First-principles data

Na₂UO₅B (No. 63)
functional: r²SCAN+U
distance to the convex hull: 0.0 meV per atom
calculated density: 5.42 g/cm³

sodium lanthanum bismuth sulfide Na₂LaBiS₄ (No. 10), +0.5% uniaxial strain along [100]
functional: DD-r²SCANH
computed lowest direct band-gap energy E_dir: 3.315 eV

Ag₂SrGeS₄ (No. 154)
functional: HSE06+D3
computed energy gap: 2.4 eV
experiment: Ag2SrGeS4 (tetragonal Ag2BaGeS4 type, I-42m): band gap 1.73 eV (powder, diffuse reflectance)

rubidium mercury plutonium sulfide RbHgPuS₃ (No. 63)
functional: r²SCAN+rVV10 shifted to the HSE06 gap
refractive index n along [100] at λ = 589 nm: 2.67
refractive index at 589 nm for light polarized along b: 2.30
refractive index for 589 nm light polarised parallel to the c-axis: 2.72

potassium lithium plutonium chloride KLiPuCl₆ (No. 163)
functional: r²SCAN+rVV10
electron DOS mass m_de: 22 m_e
effective density of states in the conduction band at 300 K: 2.6e+21 cm⁻³
spacing of the two lowest conduction bands in the spin channel of the CBM: 0.00 eV
hole effective mass m_h*: 20 m_e
m*_DOS,h: 9.7 m_e
VB effective density of states at 300 K: 7.6e+20 cm⁻³

intermetallic Y₃Pt₄Zn₄ (No. 71)
functional: DFT-r2SCAN
ΔE_f: -1.0 eV atom⁻¹

Sr2SiS4 (Pnma)
functional: DFT-r2SCAN
r²SCAN bandgap excluding SOC: 3.49 eV
experiment: Sr2SiS4 (monoclinic P21/m): band gap 4.35 eV (powder, diffuse reflectance)

HfTeS (No. 164)
functional: rev-vdW-DF2
sliding energy barrier: 1.71 meV/Å^2
energy barrier for interlayer sliding at the more resistant gap if two exist: 2.34 meV/Å^2

intermetallic Fe₃Rh₃Pd₂ (No. 71)
functional: DFT-r2SCAN
remark: elastically unstable
calculated density: 10.3 g/cm³

HoSI (No. 59)
functional: r²SCAN+rVV10
a-axis electron effective mass: 0.50 m_e
effective electron mass in the b direction: 1.2 m_e
electron mass parallel to the c-axis: 1.9 m_e

barium bismuth selenide Ba₆BiSe₄ (No. 63)
functional: r²SCAN+rVV10
EFG tensor eigenvalue V_zz for Bi: -30.6 ×10²¹ V/m²
asymmetry parameter of the electric field gradient at Bi: 0.54
Bi quadrupolar coupling constant C_Q (absolute value): 312 MHz
highest NQR transition frequency for Bi: 50.8 MHz

Zr3CuO (Cmcm)
functional: DFT-r2SCAN
free-carrier plasma energy without interband screening: 3.07 eV
smallest principal value of unscreened ħω_p: 2.19 eV
energy of the lowest plasmon mode: 15.11 eV
localized surface plasmon resonance quality factor −ε_1/ε_2 at 633 nm: 0.05
solar absorptivity of the opaque material: 45 %
luminous transmittance of a 10 nm thick film: 23 %

intermetallic SrCa₂LaNi (No. 123)
functional: vdW-DF-cx
remark: without LO-TO splitting
ω_max(Γ): 200 1/cm

LaAuAl4Si2 (R-3m)
functional: DFT-r2SCAN
remark: metallic, and in good metals electrons carry most of the heat
B/G ratio: 1.73
longitudinal wave velocity: 5.63 km/s
transverse acoustic velocity: 3.22 km/s
mean acoustic wave velocity: 3.58 km/s
θ_Debye: 390 K
minimum lattice thermal conductivity: 0.90 W/(m K)

AgSbO₃ (No. 227), holes in the valence band
functional: HSE06+SOC
remark: The holes are so heavy that they may hop rather than move in bands, which the calculation assumes
peak thermoelectric power factor per relaxation time at 300 K: 19 ×10¹⁰ W/(m K² s)
peak thermoelectric power factor per relaxation time at 600 K: 26 ×10¹⁰ W/(m K² s)
peak thermoelectric power factor per relaxation time at 900 K: 28 ×10¹⁰ W/(m K² s)

CaSnSe2 (I41/amd), (100) surface
functional: r²SCAN+rVV10
VBM depth below vacuum: 4.3 eV

Y3RuPd2 (P4/mmm)
functional: DFT-r2SCAN
unscreened plasma frequency: 4.77 eV
rms band velocity at the Fermi level: 6.34 ×10⁵ m/s
figure of merit ρ_0λ: 14.6 ×10⁻¹⁶ Ω m²
lowest plasma frequency ω_p: 4.18 eV
Drude plasma energy (maximum over directions): 5.78 eV
product of resistivity and electron mean free path along the most favourable axis: 10.6 ×10⁻¹⁶ Ω m²

NbIr₃(100) [Pm3̄m] on a Ni₃Sn₄(001) [C2/m] substrate
functional: r²SCAN+rVV10
work of separation W_sep: 3.75 J m-2
d_min (film–substrate): 2.38 angstrom
ΔΦ (film relative to the substrate): 0.59 eV

KSH (No. 11)
functional: DFT-r2SCAN
S a-axis RMS displacement at 298 K: 0.176 angstrom
RMS atomic displacement (S, b axis, 298 K): 0.176 angstrom
root-mean-square displacement of sulfur along the c axis at 298 K: 0.170 angstrom

barium cobalt ruthenium oxide BaCoRuO₆ (No. 149)
functional: DFT-HSE06
computed direct gap E_g^dir: 1.49 eV

LaNiPN (P4/nmm), (101) surface, ending in La over Ni
functional: DFT-r2SCAN
Δz of surface La (positive away from the slab center): -0.25 angstrom

intermetallic Zr₅Zn (No. 189), +0.75% shear strain between [1-100] and [11-20]
functional: MACE-MPA-0 (machine-learned potential)
energy difference ΔE with respect to the unstrained lattice: 0.094 meV per atom
shearing stress (τ): 0.175 GPa

intermetallic MnIrZn₂ (No. 139)
functional: DFT-r2SCAN
net magnetization: 1.1 Bohr magnetons per atom

titanium tantalum oxide TiTaO₄ (No. 65)
functional: r²SCAN+U
mean atomic volume: 11 Å^3/atom

MgCN₂ (No. 194), at 300 K
functional: DFT-r2SCAN
isochoric volumetric heat capacity: 2.45 MJ/(m³ K)

InSbSe (No. 166), (011̄8) facet
functional: r²SCAN+rVV10
remark: perhaps lowered by a distortion
specific surface energy: 0.0 J m-2

cesium thallium silver bromide CsTlAg₂Br₆ (No. 146)
functional: r²SCAN+rVV10
mean atomic volume: 31 Å^3/atom

mercury platinum oxide Hg₂Pt₃O₈ (No. 166)
functional: DFT-HSE06
computed energy gap: 2.2 eV

strontium yttrium aluminum telluride Sr₂YAlTe₅ (No. 36), Mg_Y center, in the growth that favours it most
functional: r²SCAN+rVV10 with HSE06 band edges
remark: further charges may be stable
energy of formation for net charge +1 with the electron chemical potential at the VBM: 1.01 eV
energy of formation for net charge 0 with the electron chemical potential at the VBM: 0.95 eV
energy of formation for net charge -1 with the electron chemical potential at the VBM: 1.22 eV

strontium calcium manganese sulfide SrCaMnS₃ (No. 62)
functional: DFT-r2SCAN
net magnetization: 0.0 Bohr magnetons per atom

silver zinc indium sulfide AgZn₃InS₅ (No. 1), Sr_Ag center, site 1a at 0.5 0.52 0.6, in the growth that favours it most
functional: r²SCAN with HSE06 band edges
remark: further charges may be stable
energy of formation for net charge +1 with the electron chemical potential at the VBM: -0.12 eV
energy of formation for net charge -1 with the electron chemical potential at the VBM: 4.87 eV

intermetallic TiNi₄Ga₃ (No. 123)
functional: DFT-r2SCAN
free-carrier plasma energy without interband screening: 4.77 eV
smallest principal value of unscreened ħω_p: 4.58 eV
energy of the lowest plasmon mode: 16.33 eV
solar absorptivity of the opaque material: 46 %
luminous transmittance of a 10 nm thick film: 21 %
hyperbolic spectral bandwidth Δ(ħω): 0.00 eV